PBEsol with the coupling to phonons gives PbPdTe (space group P213) a Sommerfeld coefficient γ of 2.89 mJ/(mol K²). DFT-PBEsol predicts that Ti2RuCu (space group P4mm) has a lowest optical phonon at the zone centre (negative if imaginary) of 151.9 cm⁻¹. As measured, unstrained ZnO (P63mc) has a band gap of 3.4 eV (298 K). PBE+D3(BJ) gives zinc oxide ((0001) biaxial strain, ε = +1.5%) a theoretical smallest direct gap of 0.763 eV. DFT-r2SCAN gives Zr2HfN3 (space group P-3m1) a lowest optical phonon at the zone centre (negative if imaginary) of 119.5 cm⁻¹. DFT-PBEsol predicts that lutetium (space group P63/mmc) (at p = 8 GPa) has a change in volume of -12.10 %. DFT-r2SCAN gives LuIr2Be2 (space group I4/mmm) a formation energy of -0.75 eV/atom. As measured, unstrained ZnS (P63mc) has a hole mass of 1.4 m_e (along c, top). DFT-PBE gives wurtzite ZnS (space group P63mc) (-1% uniaxial strain along [0001]) a hole mass (harmonic mean over directions) of 0.410 m_e, an energy relative to the unstrained cell of 0.877 meV/atom and a uniaxial stress, positive in tension of -1.183 GPa. vdW-DF-cx predicts that ThBeSiC2 (space group P3m1) has a volume of 11.7 Å³/atom. DFT-HSE06 gives RbAcMo2O8 (space group I4/m) a theoretical least direct gap of 5.20 eV. Experiment gives FeNi (alloy, Fm-3m) a saturation moment per atom of 1.64 μB (magnetic induction). DFT-PBE predicts that L10 FeNi (space group P4/mmm) has a net magnetic moment of 1.64 μB/atom. DFT-r2SCAN predicts that TiRhAl2 (space group P4/mmm) has a formation energy of -0.69 eV/atom. DFT-r2SCAN predicts that W2Re2Os2BeB2 (space group Pbcn) has a volume of 11.8 Å³/atom.